DFT results

- Cl3 In1 Na1 (R3): r2SCAN+rVV10 volume 26.7 Å³ per atom
- ordered PdSe1.75S0.25 (P3m1): r2SCAN+D3(BJ) volume 19.4 Å³ per atom
- Mn1 Pd14 Pt1 (Amm2): r²SCAN volume 15.0 Å³ per atom
- CaPdP (P63/mmc): GGA-PBEsol volume 19.5 Å³ per atom
- Al1 Pd1 (R-3m): DFT-LDA volume 13.8 Å³ per atom
- Al2 In2 N3 P1 (Pmm2): HSE volume 14.8 Å³ per atom
- C4 Si1 Ta1 Ti2 (P3m1): GGA-PBEsol volume 12.5 Å³ per atom
- Fe1 Si1 Ti1 (Pnma): GGA-PBEsol volume 12.8 Å³ per atom [measured: Fe1 Si1 Ti1 (Ima2): volume 13.23 Å³/atom (diffraction)]
- Au2 Hf3 (I4/mmm): r2SCAN+SOC volume 19.9 Å³ per atom
- Pt1 Si1 Zr1 (Pnma): optPBE-vdW volume 16.7 Å³ per atom [measured: volume 16.17 Å³/atom (295 K, diffraction)]
- As3 Mo1 P1 W1 (Cm): HSE volume 16.0 Å³ per atom
- RbCeNiF6 (P-31c): r2SCAN+U volume 19.1 Å³ per atom
- Au1 Cu1 Pd5 Ru1 Sc8 (P4/nmm): r²SCAN volume 17.8 Å³ per atom
- Pd2 Pt3 Sm1 (P6/mmm): r²SCAN volume 18.1 Å³ per atom
- SnZrF6 (R-3): r²SCAN volume 21.5 Å³ per atom [measured: SnZrF6 (P2/c): volume 13.83 Å³/atom (295 K, diffraction)]
- Al1 Ga2 In1 O6 (C2/c): r²SCAN volume 11.0 Å³ per atom